Calculated properties

TaAuS3 (space group Pnma) by DFT-r2SCAN => volume per atom 22 A^3/atom
Zn5S4Te (space group I-4m2) by PET-OMAD-S (machine-learned potential) => volume per atom 21 A^3/atom
Al6WGe (space group P3), no spin by DFT-r2SCAN => volume per atom 16 A^3/atom
Cu2MgP2O8 (space group P1) by DFT-r2SCAN => volume per atom 11 A^3/atom
TlCl (space group Pm-3m) by PBE+D3 (remark: D3 may have made this false) => volume per atom 30 A^3/atom [expt.: volume 29.68 Å³/atom (diffraction)]
IrCuS2 (space group P21/m) by PET-OMat-S (machine-learned potential) => volume per atom 19 A^3/atom
GaNaGeS4 (space group I-4) by DFT (LDA) => volume per atom 23 A^3/atom
AlV4B5 (space group Amm2), at 4.5 GPa by PET-OMAD-S (machine-learned potential) => volume per atom 9 A^3/atom
NiCd7Hg8O16 (space group C2/m) by DFT-HSE06 => volume per atom 16 A^3/atom
Sr2LiNTe (space group P4/mmm) by DFT-r2SCAN => volume per atom 24 A^3/atom
P2S3 (space group P21/c) by rVV10 => volume per atom 23 A^3/atom
SrZrB2O6 (space group R-3) by DFT-r2SCAN => volume per atom 12 A^3/atom